{"compound": "PuTl4S4", "space_group": "C2/m", "method": "r2SCAN+rVV10", "site-resolved magnetic moment (Pu) [Bohr magnetons]": 4.06}
{"compound": "FeCoRuGe", "space_group": "F-43m", "method": "r2SCAN", "site-resolved magnetic moment (Fe) [Bohr magnetons]": 3.14, "site-resolved magnetic moment (Co) [Bohr magnetons]": 1.54, "site-resolved magnetic moment (Ru) [Bohr magnetons]": 0.50}
{"compound": "Pt4Co", "space_group": "I4/mmm", "method": "r2SCAN", "site-resolved magnetic moment (Co) [Bohr magnetons]": 2.27}
{"compound": "PuIn3Cs4Br12", "space_group": "Im-3m", "method": "r2SCAN+rVV10", "site-resolved magnetic moment (Pu) [Bohr magnetons]": 4.83}
{"compound": "MoNaSiO5", "space_group": "C2/c", "method": "r2SCAN+U", "site-resolved magnetic moment (Mo) [Bohr magnetons]": 0.56}
{"compound": "CoFeMnV", "space_group": "F-43m", "method": "r2SCAN", "site-resolved magnetic moment (V) [Bohr magnetons]": -1.94, "site-resolved magnetic moment (Mn) [Bohr magnetons]": 3.10, "site-resolved magnetic moment (Fe) [Bohr magnetons]": 2.82, "site-resolved magnetic moment (Co) [Bohr magnetons]": 1.68}
{"compound": "MnHg2KBr8", "space_group": "P-1", "method": "r2SCAN+U+rVV10", "site-resolved magnetic moment (Mn) [Bohr magnetons]": 3.99}
{"compound": "Pu2CdKBr8", "space_group": "P2/m", "method": "r2SCAN+rVV10", "site-resolved magnetic moment (Pu) [Bohr magnetons]": 5.19}
{"compound": "W6Co6C", "space_group": "Fd-3m", "method": "r2SCAN", "site-resolved magnetic moment (W) [Bohr magnetons]": 0.03}
{"compound": "UIn3Br7", "space_group": "P1", "method": "r2SCAN+U", "site-resolved magnetic moment (U) [Bohr magnetons]": 1.98}
{"compound": "dicobalt boride", "space_group": "I4/mcm", "experiment": "ordered moment 0.81 μB (single crystal, for Co, magnetometry)", "method": "r2SCAN", "site-resolved magnetic moment (Co) [Bohr magnetons]": 1.43, "site-resolved magnetic moment (B) [Bohr magnetons]": -0.07}
{"compound": "Pu3NaCs4Br12", "space_group": "Im-3m", "method": "r2SCAN+rVV10", "site-resolved magnetic moment (Pu) [Bohr magnetons]": 5.27}
{"compound": "NpU2N6", "space_group": "C2/m", "method": "r2SCAN", "site-resolved magnetic moment (U) [Bohr magnetons]": 0.05, "site-resolved magnetic moment (Np) [Bohr magnetons]": 1.07}
{"compound": "V2RbCsCl8", "space_group": "R-3", "method": "r2SCAN+U+rVV10", "site-resolved magnetic moment (V) [Bohr magnetons]": 1.66}
{"compound": "CuAg3Na3F8", "space_group": "C2/m", "method": "r2SCAN+U", "site-resolved magnetic moment (Cu) [Bohr magnetons]": 0.80}
{"compound": "Ga2Pt5Ni", "space_group": "Pbam", "method": "r2SCAN", "site-resolved magnetic moment (Ni) [Bohr magnetons]": 0.91}